DFT results

titanium tantalum nickel silicide TiTaNi$_{2}$Si$_{4}$ (Pmm2, No. 25)
functional: r2SCAN meta-GGA
density: 7.165 g/cm³
mean distance to the nearest neighbour: 2.423 Å
lattice constant a: 3.475 Å
lattice constant b: 3.585 Å
lattice constant c: 8.531 Å
mean distance from Si to its 12 nearest neighbours: 2.735 Å

zinc scandium indium sulfide ZnScInS$_{4}$ (Imma, No. 74)
functional: r2SCAN meta-GGA
quadrupole coupling size (Sc): 4.37 MHz
highest NQR line (Sc): 0.917 MHz
field gradient Vzz (In): 2.81 ×10²¹ V/m²
field gradient's asymmetry (In): 0.11
quadrupole coupling size (In): 52.4 MHz
highest NQR line (In): 8.73 MHz

Y$_{3}$AgSiS$_{7}$ (P6$_{3}$, No. 173)
functional: r2SCAN meta-GGA
energy above hull: 11 meV/atom
cohesive energy: 5.09 eV/atom
density: 4.20 g/cm³

C$_{13}$H$_{17}$NO$_{3}$ (P-1, No. 2)
functional: r2SCAN+rVV10
bulk modulus: 13 GPa

anti-K2NiF4-type K$_{4}$OBr$_{2}$
functional: r2SCAN meta-GGA
formation energy: -1.6 eV per atom

NiSe$_{2}$Br (C2/m, No. 12)
functional: r2SCAN+rVV10
colour CIELAB (L*): 73
colour CIELAB (a*): 2
colour CIELAB (b*): 4
colour CIELAB (C*): 5

ErSb(100)/SrPo(100)
functional: r2SCAN+rVV10 with HSE06 band edges
remark: this method failed a lab check: a barrier's change between two metals on one substrate; 4f levels left out
electron barrier: 1.24 eV

BaZnGe (P63/mmc)
functional: r2SCAN meta-GGA
wavelength (dip in reflectance): 470 nm
reflectance (dip in reflectance): 33 %

GaN, Y migration by the vacancy mechanism, wurtzite, on Ga's site, paired with a vacancy of Ga, charge -3
functional: r2SCAN meta-GGA
remark: this method missed its lab check
migration barrier (within the (0 0 1) plane): 2.50 eV

KNaTa2O6 (Amm2)
functional: DFT (PBEsol)
longest distance from O to its first shell of neighbours: 2.001 Å

Rb2Se3 (Cmc21)
functional: r2SCAN+rVV10
formation energy: -1.0 eV per atom

iron carbide (P6$_{3}$22, No. 182)
functional: DFT (PBEsol)
resistivity at 300 K (a): 33 μΩ cm
resistivity at 300 K (c): 17 μΩ cm
observed: Fe3C (Pnma): resistivity 100 μΩ cm (polycrystal, 295 K); Fe3C (cementite, Pnma): resistivity 140 μΩ cm (293 K)